Computed values

According to DFT-r2SCAN, a Cd-on-Fe substitution (CdFe) in L12 FePd₃ (substituted fraction x = 1/8) has a lattice constant a of 3.876 Å, a mean dopant-site bond length (CN = 12) of 2.802 Å and a per-atom volume change ΔV/V_0 of 1.206 %.

In the lab, RbSb (P212121) shows a = 7.315, b = 7.197, c = 12.815 Å (on the paper's own axes). According to PBE0, RbSb (P2₁2₁2₁, #19) has a lattice constant a of 7.233 Å, a unit cell dimension b of 7.472 Å and a length of lattice vector c of 12.933 Å.

At the vdW-DF2 level, Sr2Si5N8 (Pmn21) shows a lattice constant a of 5.815 Å, a unit cell dimension b of 6.916 Å and a length of lattice vector c of 9.503 Å.

According to DFT-r2SCAN, SrPd₅Ga₂ (Immm, #71) (ε_biax = -1.2% in the (100) plane) has a lattice constant a of 4.041 Å, a unit cell dimension b of 6.992 Å, a length of lattice vector c of 10.01 Å, a mass density of 8.912 g/cm3, a mean NN distance of 2.523 Å and a minimum distance from Sr to its nearest neighbors of 3.286 Å.